When barium hexafluoroplumbate(IV) (BaPbF₆) in R3̄, #148 is calculated with r²SCAN+rVV10, the density is 6.52 g/cc and the atomisation energy per atom is 4.34 eV per atom.
When Ag (Fm-3m) is measured, the work function is 4.3 eV (bulk). We ran PBEsol on the (0001) surface of metallic silver (Ag) in R3̄m, #166 (21.0 Å thick) and found that its work function Φ is 4.56 eV.
When the (111) surface of YPt2Sn in Fm-3m is calculated with r²SCAN, the surface energy γ is 0.89 J/m².
When MoNb₂B₆ in P6/mmm, #191 is calculated with r²SCAN, the density is 7.04 g/cc, the atomisation energy per atom is 6.76 eV per atom and the DOS at the Fermi level is 0.324 per eV per atom.
We ran r²SCAN+rVV10 on elpasolite ScNaCs₂Br₆ in Fm3̄m, #225 and found that its formation enthalpy is -2.04 eV per atom.
We ran r²SCAN on RhEu₂H₅ in I4mm, #107 and found that its formation enthalpy is -0.65 eV per atom.
We ran PBE on Si₄B₂O₉F₄ in P1, #1 and found that its formation enthalpy is -2.77 eV per atom.
We ran phonons alone in PBEsol, at 300 K on Pt2In3 in P-3m1 and found that its electron mean free path λ (300 K) is 19.1 nm.
As measured, KF (NaCl structure, Fm-3m) at ambient pressure has a band gap of 11.0 eV (approximate value). We ran PBE0 on KF in Fm-3m (at 9 GPa) and found that its computed lowest direct band-gap energy E_dir is 10.25 eV.
We ran HSE06, of the electrons alone, at long wavelengths on PbBaF₄ in R3̄m, #166 and found that its birefringence is 0.011 and its refractive index is 1.607.
When AgCs₂I in R3̄m, #166 is calculated with PBE, the density is 3.48 g/cc, the decomposition energy (negative if stable) is 49 meV atom⁻¹ and the atomisation energy per atom is 2.05 eV per atom.
When HfNiSn (F-43m) is measured, the band gap is 0.49 eV (roughly, above 200 K, from the activation of conduction, on a single crystal). When hafnium nickel stannide half-Heusler is calculated with PBEsol, the computed E_g is 0.38 eV.
We ran r²SCAN on ZnNaP in P4/nmm, #129 and found that its highest Γ-point phonon frequency without LO–TO splitting is 301 cm-1, its position of the strongest Raman peak is 187 cm-1, its Raman scattering efficiency of the strongest peak above 50 cm⁻¹ is 256.8 10⁻⁹ per cm and steradian, its total Raman scattering efficiency above 50 cm⁻¹ (excluding LO modes) is 764.7 10⁻⁹ per cm and steradian and its area of the strongest Raman peak normalized to the total area above 50 cm⁻¹ (LO phonons omitted) is 34 %.
When La₂O₃Te in Cc, #9 is calculated with r²SCAN+rVV10, the magnetic moment per atom is 0.00 Bohr magnetons per atom.
We ran r²SCAN on WTcIr2 in Pmm2 and found that its magnetic moment per atom is 0.00 Bohr magnetons per atom.
We ran r²SCAN on Bi₂Ni₂ZrTb in P4̄m2, #115 and found that its density is 10.24 g/cc, its decomposition energy (negative if stable) is 81 meV atom⁻¹ and its DOS at the Fermi level is 0.41 per eV per atom.
When HgCd₃Y₄ in Im3̄m, #229 is calculated with PBEsol, the bulk modulus K is 67 GPa.
When RhTeI in P2₁/m, #11 is calculated with r²SCAN+D4, the density is 7.03 g/cc and the decomposition energy (negative if stable) is 9 meV atom⁻¹.
When lithium calcium germanate (Li₂CaGeO₄) in I4̄2m, #121 (biaxially strained by +1.5% in the (001) plane) is calculated with HSEsol, the computed lowest direct band-gap energy E_dir is 5.994 eV.
We ran r²SCAN, from the Fermi surface on Sc5Ge3 in P63/mcm and found that its mean intraband plasma frequency is 1.70 eV.
We ran r²SCAN on Au₂V₃LiH₄ in P4/mmm, #123 and found that its highest Γ-point phonon frequency without LO–TO splitting is 1368 cm-1, its lowest optical phonon frequency is 59 cm-1 and its frequency ω for in-phase motion of hydrogen and its periodic copies is 1213 cm-1.
When GaIr₄Co₂W in P4/mmm, #123 (without spin polarization) is calculated with r²SCAN, the volume per atom is 13.3 Å^3/atom.
We ran r²SCAN on Ti₂UTeO₁₀ in C2/c, #15 and found that its volume per atom is 12.6 Å^3/atom.
We ran r²SCAN on titanium(II) selenide (TiSe) in P6̄m2, #187 (in the TiS lattice) and found that its electronic density of states near the Fermi level (within about 0.2 eV) is 0.159 states/eV per atom and its mean Fermi velocity ⟨v_F⟩ is 2.803 10⁵ m/s.